DFT results

r²SCAN run on orthorhombic tantalum ruthenium arsenide (Ta2Ru5As) (Pbam) finished: average Bader charge of Ta = 1.46 e, average Bader charge of Ru = -0.54 e, average Bader charge of As = -0.21 e
r2SCAN+rVV10 run on ReCO4N3H6 (P-1) finished: occupation n_2p per N atom = 4.2, N 2p-band center vs. VBM (occupied states) = -4.77 eV, occupation n_1s per H atom = 0.5, H 1s-band center vs. VBM (occupied states) = -7.19 eV
MS0 run on monoclinic Mg-Al compound MgAl (C2/m), fixed MgGa cell (remark: doubtful) finished: ⟨v_F⟩ = 10.76 10⁵ m/s
r²SCAN run on orthorhombic Pd-Cu-In compound Pd3Cu3In2 (Pmmm) finished: reflectivity for light of wavelength 450 nm = 54 %, reflectivity for light of wavelength 550 nm = 61 %, reflectivity for light of wavelength 633 nm = 64 %, reflectivity for light of wavelength 650 nm = 65 %
r2SCAN+rVV10 run on monoclinic bismuth sulfide (BiS2) (C2/m) finished: ΔH_f = -0.37 eV/atom
r2SCAN+U run on ilmenite-type CuVO3 (R-3), temperature: 300, carriers: holes, doping: 19 finished: ε_inf specified in the AMSET settings = 11.8, ε_s (AMSET input) = 30.0, effective PO phonon energy ħω_PO = 50 meV, AMSET input longitudinal modulus = 188 GPa
r²SCAN run on La2O3 (P42/mcm) finished: ε_s = 19.5 [measured: La2O3 (hexagonal, P-3m1): static permittivity 30]
r²SCAN run on monoclinic Hg3Zn3Se4Te2 (Cm) finished: smallest first-neighbour distance of zinc = 2.448 Å, first-shell Zn bond distance (max.) = 2.661 Å
r²SCAN run on cubic RhAsS (P213) finished: Fröhlich coupling constant α for holes = 0.134, binding energy of the hole polaron = 4.5 meV, polaron mass for holes = 0.45 m_0, effective LO phonon energy ħω_LO = 34 meV
r2SCAN with HSE06 band edges run on monoclinic Li3Zn2SbO6 (C2/m), vacancy on the Zn sublattice, at the chemical potential limit most favorable to the defect (remark: further charges may be stable) finished: defect formation energy of the +2 charge state for E_F at the valence band edge = 2.57 eV, defect formation energy of the +1 charge state for E_F at the valence band edge = 3.33 eV, defect formation energy of the 0 charge state for E_F at the valence band edge = 4.19 eV, defect formation energy of the -1 charge state for E_F at the valence band edge = 4.38 eV, defect formation energy of the -2 charge state for E_F at the valence band edge = 5.66 eV
LAK run on cubic vanadium antimonide (V3Sb) (Pm-3n), fixed Nb3Sb cell finished: electronic DOS in a window of about ±0.2 eV centered on the Fermi energy = 0.621 states/eV per atom
r2SCAN+D3(BJ) run on ScPd2AgGa2 (P-3m1), (10-10) surface, 7.6 Å film finished: vacuum work function = 4.55 eV
r2SCAN+rVV10 run on VN(100) deposited on NbP(001) finished: shortest interatomic distance across the interface = 2.10 Å
r²SCAN run on triclinic SrCaAl2Si2N6 (P1) finished: calculated E_g^dir = 3.77 eV
r2SCAN+rVV10 run on rhombohedral ZnIn4P4S (R3m) finished: volume = 24.4 Å³/atom
r²SCAN run on amorphous W68Y20Al12 (remark: a learned potential made the glass; the alloy has partly unmixed) finished: DC electrical resistivity at 300 K in the Kubo–Greenwood formalism = 179 μΩ cm
r²SCAN run on Sc2AlN (P63/mmc) finished: mean ε2 over 800–2500 nm (interband only, no Drude term) = 20
HSE06 run on monoclinic Y2TaMoCSi2 (Cm) finished: electronic DOS in a window of about ±0.2 eV centered on the Fermi energy = 0.286 states/eV per atom
r²SCAN run on tetragonal Ni-Cu-Al compound Ni9CuAl2 (P4/mmm) finished: magnetization M = 0.32 μB per atom
RPBE run on monoclinic Na2CdGe2S6 (Cc) (remark: it relaxed far from the starting structure) finished: ΔH_f = -0.67 eV/atom
r²SCAN run on LiAlSnSe4 (I-4) finished: E_onset (α = 10 μm⁻¹) = 2.543 eV, power reflection coefficient at 589 nm = 23.26 %, refractive index at 589 nm = 2.863, extinction coefficient at 589 nm = 0.014, refractive index at 193 nm = 2.107, extinction coefficient at 193 nm = 1.814
HSE06+SOC run on Hg0.5625Cd0.0625Mg0.375Te–CdTe heterointerface, coherently strained to (110)-oriented CdTe finished: barrier height for electrons going from Hg0.5625Cd0.0625Mg0.375Te to CdTe = 0.349 eV, barrier height for holes going from Hg0.5625Cd0.0625Mg0.375Te to CdTe = 0.053 eV, calculated energy gap of Hg0.5625Cd0.0625Mg0.375Te = 0.865 eV, calculated energy gap of CdTe = 1.266 eV
PET-OMAD-S (machine-learned potential) run on cubic ReSTe (F-43m) finished: volume = 21.1 Å³/atom [measured: volume 21.19 Å³/atom (diffraction)]
r²SCAN run on HfCo4Zn (F-43m) finished: DOS(E_F) = 1.11 per eV per atom
HSE06+D3 run on orthorhombic barium mercury sulfide (Ba2HgS5) (Pnma) finished: calculated E_g^dir = 2.71 eV
HSE06 run on monoclinic BaHfGeO5 (C2/c) finished: calculated band gap = 5.36 eV
r2SCAN with HSE06 band edges run on RbNaZn2P2 (P-3m1), interstitial P (remark: further charges may be stable) finished: (0/1-) thermodynamic transition level above the valence band edge = 0.34 eV, (0/1-) thermodynamic transition level below the conduction band edge = 1.28 eV
r²SCAN run on TaO2 (I41/a) finished: effective mass of electrons = 1.41 m_0
r²SCAN run on rhombohedral Sc-Ni-Pt compound Sc4NiPt2 (R-3m) finished: plasma frequency ω_p = 3.47 eV, rms Fermi velocity ⟨v_F²⟩^(1/2) = 4.05 ×10⁵ m/s, ρ·λ = 17.5 ×10⁻¹⁶ Ω m², lowest free-carrier plasma energy = 3.20 eV, ω_p,max = 3.59 eV, ρλ along the most favorable axis = 16.3 ×10⁻¹⁶ Ω m²
r²SCAN run on orthorhombic scandium nickel silicide (Sc2Ni3Si5) (Cmc21) finished: mean ε2 over 800–2500 nm (interband only, no Drude term) = 32
r²SCAN run on Heusler Fe2TiSn (Fm-3m) finished: maximum local magnetic moment = 2.18 Bohr magnetons, saturation magnetisation μ_0M_s = 0.00 T, magnitude of the spin polarization at the Fermi level = 0.00 %
r²SCAN run on monoclinic cesium scandium sulfide (CsSc5S8) (C2/m) finished: energy separation ΔE to the next valence band = 0.00 eV